{"compound": "WC-type NbN", "method": "PBEsol", "formation energy [eV per atom]": -1.33, "expt.": "NbN (hexagonal): formation enthalpy = -56.8 kcal/mol"}
{"compound": "B2 GdRh", "method": "r2SCAN+D3", "formation energy [eV per atom]": -0.79, "expt.": "formation enthalpy = -140 kJ/mol (by direct synthesis calorimetry)"}
{"compound": "CdHg2ZnS4", "space_group": "I-42m", "method": "r2SCAN", "formation energy [eV per atom]": -0.56}
{"compound": "Ba6Rh2Te", "space_group": "P-31m", "method": "r2SCAN", "formation energy [eV per atom]": -0.56}
{"compound": "Ca2Ta2O7", "space_group": "C2/m", "method": "r2SCAN", "formation energy [eV per atom]": -3.27}
{"compound": "hexagonal NbRh2", "space_group": "P6_3/mmc", "method": "PBEsol", "formation energy [eV per atom]": -0.43}
{"compound": "orthorhombic SrYPd2", "space_group": "Pmmn", "method": "r2SCAN", "formation energy [eV per atom]": -0.76}
{"compound": "cubic MgHfPtZn", "space_group": "F-43m", "method": "revTPSS", "formation energy [eV per atom]": -0.60}
{"compound": "tetragonal Y2IrAuC", "space_group": "P4/mmm", "method": "r2SCAN", "formation energy [eV per atom]": -0.81}
{"compound": "hexagonal HgPb", "space_group": "P6_3/mmc", "method": "r2SCAN", "formation energy [eV per atom]": 0.04}
{"compound": "hexagonal KCo2In9", "space_group": "P6/mmm", "method": "r2SCAN", "formation energy [eV per atom]": -0.11}
{"compound": "monoclinic CaLaNiFeO6", "space_group": "Pc", "method": "r2SCAN", "formation energy [eV per atom]": -2.39}